## FeAlO(PO4) in P21/c
HSE06 results
electronic part of the relative permittivity (εel): 2.57
refractive index n: 1.60
optical anisotropy Δn: 0.030
reflectivity below the band gap: 0.054
αe: 8.41 Å³ per formula unit

## monoclinic Sr2GeS4 in P2_1/m, No. 11, electrons in the conduction band
r2SCAN+SOC results
600 K Seebeck coefficient when doped to 1e+18 carriers per cubic centimeter: -636 μV K⁻¹
600 K Seebeck coefficient when doped to 1e+19 carriers per cubic centimeter: -439 μV K⁻¹
600 K Seebeck coefficient when doped to 1e+20 carriers per cubic centimeter: -247 μV K⁻¹
600 K Seebeck coefficient when doped to 1e+21 carriers per cubic centimeter: -93 μV K⁻¹

## tetragonal ZrNi2B2 in I4/mmm, No. 139
r²SCAN results
absorption cross section per unit volume of a small sphere in water from 400 to 700 nm: 21 μm²/μm³
absorption cross section per unit volume of a small sphere in water from 700 to 1350 nm: 4.2 μm²/μm³

## tetragonal Ru5RhAl6 in P4/mmm, No. 123
PBEsol results
resistivity ρ at 300 K: 9 micro-ohm cm

## orthorhombic YBiSn2O7 in Imma, No. 74, valence-band holes
r2SCAN+SOC results
300 K Seebeck coefficient when doped to 1e+18 carriers per cubic centimeter: 540 μV K⁻¹
300 K Seebeck coefficient when doped to 1e+19 carriers per cubic centimeter: 344 μV K⁻¹
300 K Seebeck coefficient when doped to 1e+20 carriers per cubic centimeter: 162 μV K⁻¹
300 K Seebeck coefficient when doped to 1e+21 carriers per cubic centimeter: 54 μV K⁻¹

## monoclinic ZrS3 (zirconium trisulfide) in P2_1/m, No. 11
vdW-DF-cx results
E_form: -1.3 eV atom⁻¹
experiment: formation enthalpy -619.8 kJ/mol (powder, assessed value from Chemical Thermodynamics of Zirconium)

## hexagonal ZnNiOS in P6_3mc, No. 186
r²SCAN results
EFG Vzz (S): 3.75 ×10²¹ V/m²
S-site field-gradient asymmetry parameter: 0.07
S quadrupolar coupling magnitude: 6.29 MHz
highest S NQR frequency: 3.15 MHz

## orthorhombic Ga5P4As in Imm2, No. 44
r2SCAN+D3(BJ) results
harmonic average of the effective mass of holes over crystal directions: 0.252 m₀

## tetragonal YCuOSe in P4/nmm, No. 129, O-on-Se antisite, at the allowed chemical potentials that minimize its formation energy
r2SCAN with HSE06 band edges results
remark: further charges may be stable
defect formation energy with EF halfway between the VBM and CBM: 2.19 eV

## hexagonal CePt2B in P6_222, No. 180
r²SCAN results
Ce-site μ_spin magnitude (incl. SOC): 0.89 Bohr magnetons
total spin magnetic moment with spin-orbit coupling: 0.96 μB per formula unit

## P-3m1 CaMg2Sb2(0001) on Fd-3m Si(100)
r2SCAN+rVV10 with HSE06 band edges results
valence band discontinuity ΔEv (positive if higher in CaMg2Sb2): 0.256 eV
conduction band discontinuity ΔEc (positive if higher in CaMg2Sb2): 0.314 eV

## cubic HfS2 (hafnium disulfide) in Fd-3m, No. 227, Hf monovacancy, at the allowed chemical potentials that minimize its formation energy
r2SCAN with HSE06 band edges results
remark: further charges may be stable
formation energy E_f of the defect with charge +2 for a Fermi level at the top of the valence band: 1.77 eV
formation energy E_f of the defect with charge +1 for a Fermi level at the top of the valence band: 2.48 eV
formation energy E_f of the defect with charge 0 for a Fermi level at the top of the valence band: 2.85 eV
formation energy E_f of the defect with charge -2 for a Fermi level at the top of the valence band: 4.84 eV
formation energy E_f of the defect with charge -4 for a Fermi level at the top of the valence band: 6.93 eV

## tetragonal LaSc2Mg3 in P4/mmm, No. 123
r²SCAN results
occupation n_5d per La atom: 2.8
mean energy of the filled lanthanum 5d states measured from the Fermi level: -1.07 eV
occupation n_4f per La atom: 0.1
mean energy of the filled lanthanum 4f states measured from the Fermi level: -0.62 eV
occupation n_3d per Sc atom: 2.1
mean energy of the filled scandium 3d states measured from the Fermi level: -0.86 eV

## BaPo(BO3)2 in R-3
r²SCAN results
occupation n_2p per O atom: 5.0
centroid of the occupied O 2p PDOS (E_VBM = 0): -3.03 eV

## trigonal CsAlBiH in P3m1, No. 156
LDA results
E_form: -0.4 eV atom⁻¹

## tetragonal PrPd2As2 in I4/mmm, No. 139
r²SCAN results
shear modulus G: 40 GPa
Young's modulus: 109 GPa

## orthorhombic ZnMnO3 in Pnma, No. 62
r2SCAN+U results
electron effective mass along the b axis: 0.58 m₀
electron mass parallel to the c-axis: 1.2 m₀
effective mass of electrons along the crystallographic a axis: 1.9 m₀

## monoclinic BaSb2B4O12 in C2/c, No. 15
r2SCAN shifted to the HSE06 gap results
static refractive index n(0): 1.72
electronic part of the relative permittivity (εel): 2.95
n(589 nm): 1.74
birefringence in the long-wavelength limit: 0.083
birefringence at 589 nm: 0.086
Abbe number Vd: 59

## orthorhombic RbHo2Cu3S5 in Cmcm, No. 63
r²SCAN results
bulk modulus B0: 60 GPa

## monoclinic MnPdO4 in C2/m, No. 12
r2SCAN+U+rVV10 results
elastic constant C44: 112 GPa
elastic constant C55: 74.3 GPa
elastic constant C66: 36.6 GPa
elastic constant C15: -42.5 GPa
elastic constant C25: -18.2 GPa
elastic constant C35: -95.4 GPa

## h-boron nitride, C-H pair (C_N–H_i)
r²SCAN results
remark: C_N–H_i(-2) is lower with its parts further apart
binding energy Eb (energy cost of separating the pair) for C_N (q = -1) + H_i (q = -1) -> (C_N-H_i) (q = -2): -0.73 eV

## orthorhombic Zn5Te4Se in Imm2, No. 44
r2SCAN+rVV10 results
mass per unit volume: 5.66 g/cm³
E_hull (compound itself excluded from the hull): 11 meV per atom
cohesive energy Ec: 2.69 eV atom⁻¹

## rhombohedral La2SbTe in R-3m, No. 166
r2SCAN+rVV10 results
La 5d PDOS at EF (states/eV/La atom): 0.66
La 4f PDOS at EF (states/eV/La atom): 0.12
Sb 5s PDOS at EF (states/eV/Sb atom): 0.002
Sb 5p PDOS at EF (states/eV/Sb atom): 0.076
Te 5s PDOS at EF (states/eV/Te atom): 0.003
Te 5p PDOS at EF (states/eV/Te atom): 0.065

## Y3Zr4 in P63/m
r²SCAN results
imaginary part of the interband dielectric function at 0.5 eV: 71
imaginary part of the interband dielectric function at 0.75 eV: 51
imaginary part of the interband dielectric function at 1 eV: 39
imaginary part of the interband dielectric function at 1.25 eV: 31
imaginary part of the interband dielectric function at 1.5 eV: 29
imaginary part of the interband dielectric function at 2 eV: 24

## orthorhombic CdSnPAs in I2_12_12_1, No. 24, biaxial ε∥ = -2%, (100) plane
PET-OMAD-S (machine-learned potential) results
volume: 26 Å^3/atom

## hexagonal Ba5Ga5Sn in P-6m2, No. 187, biaxial ε∥ = +1.2%, (0001) plane
HSEsol+SOC results
density of states N(E) averaged over approximately EF ± 0.4 eV: 0.319 states/eV per atom

## monoclinic Li4Ca2MgSi2N6 in C2/m, No. 12, Na replacing Ca
r2SCAN with HSE06 band edges results
remark: further charges may be stable
emission FWHM at 300 K for electron capture in charge state 0: 0.61 eV

## tetragonal Zn2SeS in P-4m2, No. 115, Al replacing Zn
r2SCAN with HSE06 band edges results
(0/+) level relative to the valence band maximum: 2.73 eV
(0/+) level's depth below the conduction band minimum: 0.03 eV

## trigonal K2UBr6 in P-31m, No. 162
HSE06 results
calculated band-gap energy: 3.1 eV

## trigonal Hf3V8Sn in P3m1, No. 156
r²SCAN results
EFG Vzz (Sn): -2.11 ×10²¹ V/m²
Sn-site field-gradient asymmetry parameter: 0.24

## monoclinic Zn4AsPN6 in Cm, No. 8
HSE06 results
calculated band-gap energy: 3.5 eV

## rhombohedral Y2GeCl2 in R-3m, No. 166
r2SCAN+rVV10 shifted to the HSE06 gap results
calculated energy difference ΔE (absorption onset minus band gap): 0.54 eV
photon energy at which the direct absorption coefficient reaches 10 μm⁻¹: 1.05 eV
α_direct at λ = 589 nm: 38 per μm
ideal solar cell efficiency for a 0.5 μm thick absorber with direct absorption only: 9.5 %